Calculated properties

According to r²SCAN, Pd5PbSb (P4/mmm) has an energy above hull of 22 meV/atom, a cohesive energy of 4.06 eV/atom, a states at Fermi level of 0.39 per eV per atom, an unenhanced Sommerfeld coefficient of 6.44 mJ/(mol K²), a density of 11.44 g/cm³ and a formation energy with spin-orbit coupling of -0.344 eV/atom.

According to r²SCAN, Sc2CuZn5 (Cmcm) has an energy above hull of 94 meV/atom, a cohesive energy of 2.67 eV/atom, a states at Fermi level of 0.55 per eV per atom, an unenhanced Sommerfeld coefficient of 10.32 mJ/(mol K²) and a density of 6.06 g/cm³.

According to r²SCAN, Ca4Al (Ibam) has an energy above hull of 72 meV/atom, a cohesive energy of 2.45 eV/atom, a states at Fermi level of 1.07 per eV per atom, an unenhanced Sommerfeld coefficient of 12.65 mJ/(mol K²) and a density of 1.66 g/cm³.

At the r²SCAN level, HfNiRhAu (Pmmm) shows an energy above hull of 0.0 meV/atom, a cohesive energy of 5.61 eV/atom, a states at Fermi level of 0.14 per eV per atom, an unenhanced Sommerfeld coefficient of 1.32 mJ/(mol K²), a density of 14.78 g/cm³ and a formation energy with spin-orbit coupling of -0.666 eV/atom.

At the r²SCAN+rVV10 level, LiAuNpTe3 (Cmcm) shows an energy above hull of 83 meV/atom, a cohesive energy of 3.81 eV/atom, a states at Fermi level of 0.34 per eV per atom, an unenhanced Sommerfeld coefficient of 4.86 mJ/(mol K²), a density of 7.90 g/cm³ and a formation energy with spin-orbit coupling of -0.819 eV/atom.

At the r²SCAN level, ZrRhIrPt (Pmmm) shows an energy above hull of 12 meV/atom, a cohesive energy of 6.89 eV/atom, a states at Fermi level of 0.50 per eV per atom, an unenhanced Sommerfeld coefficient of 4.76 mJ/(mol K²), a density of 15.5 g/cm³ and a formation energy with spin-orbit coupling of -0.896 eV/atom.

At the r²SCAN level, Y4NiSn8 (Pmm2) shows an energy above hull of 10 meV/atom, a cohesive energy of 4.25 eV/atom, a states at Fermi level of 0.33 per eV per atom, an unenhanced Sommerfeld coefficient of 10.0 mJ/(mol K²), a density of 6.97 g/cm³ and a formation energy with spin-orbit coupling of -0.617 eV/atom.

At the r²SCAN+U level, Rb2Ni3RhF12 (R-3m) shows an energy above hull of 51 meV/atom, a states at Fermi level of 0.45 per eV per atom, an unenhanced Sommerfeld coefficient of 19.1 mJ/(mol K²) and a density of 4.20 g/cm³.

According to r²SCAN, MnP-type NiSi (Pnma) has an energy above hull of 0.0 meV/atom, a cohesive energy of 5.14 eV/atom, a states at Fermi level of 0.25 per eV per atom, an unenhanced Sommerfeld coefficient of 1.18 mJ/(mol K²) and a density of 6.06 g/cm³. As measured, it has a Sommerfeld coefficient of 1.73 mJ/(mol K²) and a density of 5.92 g/cm³ (orthorhombic, theoretical density).

According to r²SCAN, Y2Zn15Ga2 (R-3m) has an energy above hull of 11 meV/atom, a cohesive energy of 2.17 eV/atom, a states at Fermi level of 0.21 per eV per atom, an unenhanced Sommerfeld coefficient of 9.5 mJ/(mol K²) and a density of 7.24 g/cm³.

According to r²SCAN+U, BiMoO4 (Cmcm) has an energy above hull of 42 meV/atom, a states at Fermi level of 0.09 per eV per atom, an unenhanced Sommerfeld coefficient of 1.26 mJ/(mol K²), a density of 7.47 g/cm³ and a formation energy with spin-orbit coupling of -1.680 eV/atom.

According to r²SCAN, Ba3Pt8Cu (R3m) has an energy above hull of 105 meV/atom, a cohesive energy of 5.23 eV/atom, a states at Fermi level of 0.63 per eV per atom, an unenhanced Sommerfeld coefficient of 17.8 mJ/(mol K²), a density of 13.91 g/cm³ and a formation energy with spin-orbit coupling of -0.568 eV/atom.